When hexagonal AgLi5 (#189) is calculated with LDA, the volume is 16 Å³ per atom.

When tetragonal Ga2BaSe4 (#87) is calculated with PBEsol, the volume is 27 Å³ per atom.

When rhombohedral SnLa2BaO6 (#146) is calculated with r2SCAN, the volume is 17 Å³ per atom.

When beta-SnS (#63) (+1% biaxial strain in the (010) plane) is calculated with r2SCAN, the volume is 25 Å³ per atom. Experimentally, unstrained SnS (Pnma) has a volume of 24.19 Å³/atom (diffraction).

We ran r2SCAN on monoclinic Ga5Au2Sr (#12) and found that its volume is 20 Å³ per atom.

We ran PBEsol on Li2BaGeO4 (I-42m) and found that its volume is 13 Å³ per atom.

When tetragonal TlK3Cl4 (#139) is calculated with r²SCAN+rVV10, the volume is 31 Å³ per atom.

We ran r²SCAN+rVV10 on monoclinic Sn2SiS4 (#14) and found that its volume is 24 Å³ per atom.

We ran HSE06 on cubic InCuZr6 (#200) and found that its volume is 21 Å³ per atom.

When RbBiV2O6 (I-42m) is calculated with PBEsol (remark: doubtful), the volume is 11 Å³ per atom.

We ran r2SCAN on Fe2CoPd9 (P4/mmm) and found that its volume is 14 Å³ per atom.

When rammelsbergite (NiAs2) is calculated with LDA, the volume is 16 Å³ per atom. When NiAs2 (Pnnm) is measured, the volume is 16.29 Å³/atom (diffraction).

We ran HSE06 on monoclinic YZn2SrTe4 (#10) and found that its volume is 30 Å³ per atom.

When beta-V2N (#162) is calculated with r2SCAN, the volume is 10 Å³ per atom.

When tetragonal Zn2AgZr3 (#123) (-1.6% biaxial strain in the (001) plane) is calculated with r²SCAN+rVV10, the volume is 19 Å³ per atom.

We ran PBEsol on triclinic In2Y2SeS5 (#1) and found that its volume is 24 Å³ per atom.

We ran PBEsol on Mg2Zn2STe3 (Cm) and found that its volume is 28 Å³ per atom.

We ran r²SCAN+U+rVV10 on Cu3Mg(OH)6Cl2 (P-3m1) and found that its volume is 11 Å³ per atom. In experiments on it, the volume is 10.88 Å³/atom (293 K, diffraction).

When alpha-As2Te3 (#12) is calculated with rVV10, the volume is 30 Å³ per atom. Experiment gives As2Te3 (C2/m) a volume of 28.35 Å³/atom (300 K, diffraction).

When tetragonal RbCl2F (#123) (-0.5% uniaxial strain along [100]) is calculated with B3LYP, the volume is 29 Å³ per atom.

We ran PET-MAD-S 1.6+D3(BJ) (machine-learned potential) on Cd2Zn3Se4Te (Imm2) and found that its volume is 26 Å³ per atom.

We ran r2SCAN on monoclinic RuPuSr2O6 (#14) and found that its volume is 14 Å³ per atom.

We ran PBE0 on AlB2-type ScB2 and found that its volume is 10 Å³ per atom. As measured, it has a volume of 10.08 Å³/atom (diffraction).

When monoclinic SnSi5 (#13) is calculated with GFN1-xTB (tight binding), the volume is 23 Å³ per atom.

We ran PBE+D3 on orthorhombic VMg2BiO6 (#62) and found that its volume is 13 Å³ per atom.

When trigonal Ti2Nb3HfN6 (#156) is calculated with PBEsol, the volume is 10 Å³ per atom.

We ran r2SCAN on orthorhombic Ca2Ge and found that its volume is 28 Å³ per atom. As measured, Ca2Ge (P63mc) has a volume of 31.39 Å³/atom (diffraction).

When MnGaAl (P42/mmc) is calculated with AM05, the volume is 15 Å³ per atom.

When Cs3Sm2BiTe6 (C2/m) is calculated with r²SCAN+rVV10, the volume is 40 Å³ per atom.

When SbNiF6 (R-3) (at 6 GPa) is calculated with WC, the volume is 12 Å³ per atom.

We ran BEEF-vdW on CrS (P63/mmc) and found that its volume is 15 Å³ per atom. In the lab, CrS (P63/mmc) shows a volume of 14.81 Å³/atom (diffraction).

We ran PBEsol on orthorhombic BeSiSb2 (#38) and found that its volume is 24 Å³ per atom.